1. NdNi2Sb2 (space group I4/mmm): DFT (r2SCAN) (remark: 4f levels left out) energy above hull 43 meV/atom, states at Fermi level 0.35 per eV per atom, unenhanced Sommerfeld coefficient 4.10 mJ/(mol K²), density 8.37 g/cm³, formation energy with spin-orbit coupling -0.634 eV/atom
2. ordered Ta0.5Nb0.5WC (space group No. 6): PBEsol+DMFT electronic heat capacity coefficient γ 2.898 mJ/(mol K²)
3. V2CrCoIr2Al2 (space group P-4m2): DFT (r2SCAN) energy above hull 13 meV/atom, cohesive energy 5.50 eV/atom, states at Fermi level 0.37 per eV per atom, unenhanced Sommerfeld coefficient 7.04 mJ/(mol K²), density 10.32 g/cm³, formation energy with spin-orbit coupling -0.623 eV/atom
4. KPrSiS4 (space group No. 4): r2SCAN+rVV10 vibrational entropy (50 K) 25.9 J/(mol K), vibrational entropy (100 K) 74.9 J/(mol K), vibrational entropy (200 K) 156.1 J/(mol K), vibrational entropy (298 K) 214.9 J/(mol K), vibrational entropy (600 K) 328.3 J/(mol K), vibrational entropy (1000 K) 415.8 J/(mol K)
5. Sr2Co(SeO3)3 (space group No. 2): r2SCAN+U isochoric heat capacity (50 K) 72 J/(mol K), isochoric heat capacity (100 K) 156 J/(mol K), isochoric heat capacity (200 K) 246 J/(mol K), isochoric heat capacity (298 K) 294 J/(mol K), isochoric heat capacity (600 K) 346 J/(mol K), isochoric heat capacity (1000 K) 363 J/(mol K)
6. LaNiPt2 (space group No. 166): DFT (r2SCAN) energy above hull 34 meV/atom, cohesive energy 5.84 eV/atom, states at Fermi level 0.58 per eV per atom, unenhanced Sommerfeld coefficient 5.48 mJ/(mol K²), density 13.55 g/cm³, formation energy with spin-orbit coupling -0.839 eV/atom
7. Sr4PtI4 (space group No. 12): r2SCAN+rVV10 energy above hull 8 meV/atom, cohesive energy 3.71 eV/atom, states at Fermi level 0.21 per eV per atom, unenhanced Sommerfeld coefficient 4.41 mJ/(mol K²), density 5.02 g/cm³, formation energy with spin-orbit coupling -1.492 eV/atom
8. HfTaNbC3 (space group No. 156): PBEsol+DMFT electronic heat capacity coefficient γ 4.110 mJ/(mol K²)
9. CuV2O6 (space group No. 2): harmonic phonons in HSE06 (with PBEsol+U's Born charges) vibrational entropy at 298 K by HSE06 168.3 J/(mol K), harmonic heat capacity at 298 K by HSE06 160.2 J/(mol K), ratio of the lowest phonon gap's upper edge to its lower (1 if there is no gap) by HSE06 1.03, highest phonon at Γ without the LO shift by HSE06 1041 cm⁻¹, most imaginary phonon (negative, or 0 if there is none) by HSE06 0 cm⁻¹, lowest optical phonon at Γ (negative if imaginary) by HSE06 95 cm⁻¹; vs experiment: heat capacity = 175.1 J/(mol K) (powder, 320 K, DSC)
10. Hf3Nb3N4O6 (space group No. 38): PBEsol+DMFT electronic heat capacity coefficient γ 8.93 mJ/(mol K²)
11. corundum-type Mg4Ta2O9, element: Mg: r2SCAN, harmonic, at constant volume harmonic heat capacity at 298 K by r2SCAN 276 J/(mol K)
12. LaRh3BAs (space group No. 63): DFT (r2SCAN) energy above hull 70 meV/atom, cohesive energy 5.69 eV/atom, states at Fermi level 0.38 per eV per atom, unenhanced Sommerfeld coefficient 5.40 mJ/(mol K²), density 8.71 g/cm³
13. Y3BiRu4O14 (space group No. 166): DFT (r2SCAN) isochoric heat capacity (50 K) 62 J/(mol K), isochoric heat capacity (100 K) 172 J/(mol K), isochoric heat capacity (200 K) 341 J/(mol K), isochoric heat capacity (298 K) 429 J/(mol K), isochoric heat capacity (600 K) 513 J/(mol K), isochoric heat capacity (1000 K) 535 J/(mol K)
14. amorphous W62Si38: DFT (r2SCAN) (remark: a learned potential made the glass) vibrational entropy at 300 K 3.72 k_B per atom, zero-point energy 38.6 meV/atom
15. ZnMnN (space group No. 160): DFT (r2SCAN) energy above hull 132 meV/atom, cohesive energy 3.42 eV/atom, states at Fermi level 0.37 per eV per atom, unenhanced Sommerfeld coefficient 2.64 mJ/(mol K²), density 6.29 g/cm³
16. EuPSe3 (space group No. 14): r2SCAN+rVV10 isochoric heat capacity (50 K) 50.5 J/(mol K), isochoric heat capacity (100 K) 83.5 J/(mol K), isochoric heat capacity (200 K) 106.5 J/(mol K), isochoric heat capacity (298 K) 115.0 J/(mol K), isochoric heat capacity (600 K) 122.0 J/(mol K), isochoric heat capacity (1000 K) 123.5 J/(mol K)